First-principles data

compound, symmetry, functional, formation energy per atom [eV per atom], expt.
LuAlO3, Cmcm, PBE, -3.16, -
hexagonal CsCrCl3, P63/mmc, PBE, -1.43, -
SrAg2SnTe4, I-42m, r²SCAN+rVV10, -0.55, -
RbAuPo, P63/mmc, r2SCAN, -0.65, -
ThPI, P4/nmm, r²SCAN+rVV10, -1.37, -
Li2TiO3, Cmc21, HSE06, -2.70, "Li2TiO3 (C2/c): formation enthalpy -1670 kJ/mol (298 K, Kubaschewski's thermochemical tables)"
Ca2Er6P7, Fm-3m, r2SCAN, -1.52, -
Zn(CN)2, P-43m, HSE06, 0.19, "Zn(CN)2 (phase not stated): formation enthalpy 22.9 kcal/mol (single crystal, 298.15 K)"
ε-FeO(OH), Pmn21, HSE06, -1.49, "FeO(OH) (α (goethite), Pnma): formation enthalpy -559.6 kJ/mol (298 K)"
NaLaNiRhO6, Cm, r2SCAN, -1.72, -
Ag3AuI4, Pm-3m, r²SCAN+rVV10, -0.14, -
Rb4PtZnO2, C2/m, r²SCAN+rVV10, -0.84, -
Ho3Mg2Sb4, R-3m, r2SCAN, -1.02, -
Hf2Ti3S2, P63/mmc, r2SCAN, -0.91, -
Cs3CuF5, C2/c, r2SCAN, -2.52, -
HfWC2, P-3m1, PBEsol, -0.14, -